First-principles data

Calculations on cesium lithium vanadium oxide (CsLi$_2$VO$_4$) [Imm2, orthorhombic] with DFT (r2SCAN) yield a formation energy per atom of -2.39 eV per atom.
Calculations on SiNF [Pmn2$_1$, orthorhombic] with optB86b-vdW yield a formation energy per atom of -2.05 eV per atom.
With DFT (r2SCAN), we obtain for potassium hafnium oxide (K$_2$HfO$_3$) [C2/m, monoclinic] a formation energy per atom of -2.72 eV per atom.
Calculations on Sr2PbO3 [Immm] with r2SCAN+rVV10 (remark: doubtful: it includes the strain energy of another functional's geometry) yield a formation energy per atom of -2.24 eV per atom.
Calculations on RbBa3As2H [Imm2] with DFT (r2SCAN) yield a formation energy per atom of -0.98 eV per atom.
Calculations on potassium zinc manganese oxide (K$_2$ZnMn$_2$O$_7$) [P$\bar{4}$2$_1$m, tetragonal] with r2SCAN+U yield a formation energy per atom of -1.65 eV per atom.
Calculations on rubidium iridium fluoride (Rb$_3$IrF$_6$) [P2$_1$/c, monoclinic] with DFT (r2SCAN) yield a formation energy per atom of -2.50 eV per atom.
Calculations on Re$_2$B$_2$P [P6$_3$/mmc, hexagonal] with DFT-PBE yield a formation energy per atom of -0.30 eV per atom.
Calculations on In4Sn [P3m1] with DFT-PBEsol yield a formation energy per atom of 0.01 eV per atom.
With r2SCAN+rVV10, we obtain for H$_6$Si$_5$O$_2$F$_4$ [P1, triclinic] a formation energy per atom of -1.50 eV per atom.
With r2SCAN+U, we obtain for lithium nickel aluminum oxide (Li$_2$NiAlO$_4$) [C2/c, monoclinic] a formation energy per atom of -2.27 eV per atom.
With DFT-PBEsol, we obtain for the Ta-Nb compound TaNb [P4/nmm, tetragonal] a formation energy per atom of -0.01 eV per atom.
Calculations on tantalum rhenium telluride (TaReTe$_4$) [Pmma, orthorhombic] with DFT-PBE yield a formation energy per atom of -0.20 eV per atom.
Calculations on NbWS$_3$Te [P3m1, trigonal] with rev-vdW-DF2 (remark: doubtful: it includes the strain energy of another functional's geometry) yield a formation energy per atom of -0.84 eV per atom.
Calculations on silver telluride (AgTe$_3$) [C2, monoclinic] with DFT (r2SCAN) yield a formation energy per atom of 0.04 eV per atom.
With DFT (r2SCAN), we obtain for Y3Th2Si3 [P63/mcm] a formation energy per atom of -0.66 eV per atom.
Calculations on Pb$_2$(CN$_2$)S [C2/m, monoclinic] with r2SCAN+rVV10 yield a formation energy per atom of -0.17 eV per atom.
With r2SCAN+rVV10, we obtain for SiS$_2$ [P2$_1$/c, monoclinic] a formation energy per atom of -0.75 eV per atom. Experiment gives SiS2 (Ibam) a formation enthalpy of -250.6 kJ/mol, or -0.8658 eV/atom (298 K).
With DFT (r2SCAN), we obtain for tetragonal ZnF$_2$ a formation energy per atom of -2.60 eV per atom. In experiments on it, the formation enthalpy is -764.4 kJ/mol, or -2.641 eV/atom (298 K, fluorine bomb calorimetry).
With DFT (r2SCAN), we obtain for MoGeSi [Fdd2, orthorhombic] a formation energy per atom of -0.16 eV per atom.
With DFT-PBE, we obtain for tantalum vanadium boride (TaV$_3$B$_4$) [Pmm2, orthorhombic] a formation energy per atom of -0.82 eV per atom.
Calculations on ScAu2 [I4/mmm] with DFT (r2SCAN) yield a formation energy per atom of -0.87 eV per atom. Experimentally, it has a formation enthalpy of -250.2 kJ/mol (high-temperature direct synthesis calorimetry).
With r2SCAN+rVV10, we obtain for BiCdO$_2$Cl [R$\bar{3}$m, rhombohedral] a formation energy per atom of -1.25 eV per atom.
Calculations on CsPHF5 [P1] with DFT (r2SCAN) yield a formation energy per atom of -2.58 eV per atom.